Simulation summary

According to r2SCAN meta-GGA, Ta2Mo2CN [I-4m2] has a theoretical band gap of 0.00 eV.
According to HSE06 hybrid DFT, Ca2Ge2ICl5 [P3m1] has a theoretical E_g (direct) of 0.62 eV.
According to r²SCAN+rVV10, Tl2AgFeBr6 [I4/m] has a formation energy from the elements of -0.75 eV per atom.
According to r²SCAN+rVV10, InSb2S4Cl [P2_1/m] has a cell volume per atom of 24.8 Å3/atom. Measurements on InSb2S4Cl (C2/m) find a volume of 24.32 Å³/atom (293 K, diffraction).
According to r²SCAN+U, Ag2MnV2O8 [Cm] has a largest atomic magnetic moment of 2.60 Bohr magnetons, a magnetization of 0.00 T and a min(E_non-FM) − E_FM of -1 meV per magnetic atom.
According to our DFT code (PBEsol), Si: silicon with 1 Ge and 1 Sb added, and 3 Si removed, in charge state −1, structure ca1f9a has an energy difference ΔE with respect to the starting configuration of -1.14 eV.
According to r²SCAN+rVV10, BiTh2O5I [P4/nmm] has a cell volume per atom of 17.9 Å3/atom.
At the r2SCAN meta-GGA level, YCuO2 [R-3m] (on the lattice of LaCuO2) shows a harmonic mean of the directional hole effective masses of 1.807 m₀.
According to SevenNet-0+D3(BJ) (machine-learned potential), a two-dimensional (2D) nanosheet of 3R-InSe (number of layers: 3) has an energy of cleavage of 0.29 J/m2.
According to a learned potential, at 300 K with vibrations, on a structure that the potential relaxed and DFT didn't, LaTc2Si2 [I4/mmm] has a vibrationally corrected equilibrium volume at room temperature (machine learning interatomic potential) of 18.15 Å3/atom.
At the r²SCAN+rVV10 level, ZnGaSbTe [R3m] shows a formation energy from the elements of -0.21 eV per atom.
At the VASP (PBEsol) level, GaSe grown at 900 °C (anion share 1) with Be at a doping level of 10^19.9 cm⁻³ shows a log₁₀(p/cm⁻³) of 19.63, a decimal logarithm of the compensation charge density in cm⁻³ of 19.26 and a supersaturation in energy terms of 0.594 eV.
According to PBE+D4, MgLi2O2 [P-3m1] has a lowest Γ-point phonon frequency excluding acoustic modes (imaginary reported as negative) of 298.3 cm⁻¹, an average high-frequency dielectric constant of 3.018, a n_∞ (orientational average) of 1.737 and a linear birefringence (e-ray index minus o-ray index) of 0.013.
At the r2SCAN meta-GGA level, NiSiAs [P21/c] shows a ρ of 6.08 g/cm³, a formation energy ΔE_cp relative to the most competing phases of 102 meV per atom, an E_coh per atom of 4.30 eV per atom and a Fermi-level density of states of 0.09 per eV per atom.
At the r2SCAN meta-GGA level, Na5Li2Mo3O10 [C2/m] shows a cell volume per atom of 10.4 Å3/atom.
At the r2SCAN meta-GGA level, CeOsB4 [Cmmm] shows a ρ of 9.79 g/cm³, a formation energy ΔE_cp relative to the most competing phases of 3 meV per atom, an E_coh per atom of 6.73 eV per atom and a Fermi-level density of states of 0.40 per eV per atom.